Calculated properties

Q: What does r²SCAN give for Cu4ZnS4 [I-42m]?
A: The volume is 16.8 Å³/atom.

Task: estimate the GGA-PBEsol result for Cr1 Ge4 V3 Zr4 [C2/m] (pressure: 10 GPa).
Answer: volume 15.4 Å³/atom

Q: What does r2SCAN+rVV10 give for AlB5N5As [P-6m2]?
A: The volume is 12.7 Å³/atom.

Q: What does r2SCAN+SOC give for Cu2 Ga1 In1 Se4 [I$\bar{4}$2m]?
A: The volume is 23.1 Å³/atom.

Q: What does r²SCAN give for ThPaSi2O8 [I-4m2]?
A: The volume is 13.3 Å³/atom.

Q: What does r²SCAN give for As4 Pb2 Si1 Sn1 [I$\bar{4}$]?
A: The volume is 27.7 Å³/atom.

Task: estimate the r²SCAN result for A15 trimolybdenum silicide [Pm$\bar{3}$n].
Answer: volume 14.6 Å³/atom
In the lab, it shows a volume of 14.61 Å³/atom (diffraction).

Q: What does r2SCAN+U+rVV10 give for CuC$_2$O$_4$·3H$_2$O [Pcca]?
A: The volume is 9.5 Å³/atom.
When it is measured, the volume is 10.57 Å³/atom (294 K, diffraction).

Task: estimate the PET-OMat-S (machine-learned potential) result for C2 Mo1 V1 [P3m1] (superlattice period 4 + 4).
Answer: volume 9.9 Å³/atom

Q: What does r2SCANh give for As1 Ca8 Ge7 O24 [P$\bar{1}$]?
A: The volume is 10.4 Å³/atom.

Task: estimate the rVV10+SOC result for CePtSi [I41md] (at 1.5 GPa).
Answer: volume 21.1 Å³/atom

Q: What does r2SCAN+rVV10 give for C14H14F3NO3 [P-1]?
A: The volume is 9.0 Å³/atom.

Q: What does MS-PBEl give for Sc2 Se1 [P$\bar{3}$m1]?
A: The volume is 23.3 Å³/atom.

Q: What does r²SCAN give for Si2 Sn1 [I$\bar{4}$m2]?
A: The volume is 24.6 Å³/atom.

Task: estimate the r²SCAN result for Ba1 Cu1 Rh1 Sb2 [P4/nmm].
Answer: volume 23.6 Å³/atom

Task: estimate the r²SCAN result for La3Pd8Cu [R3m].
Answer: volume 19.2 Å³/atom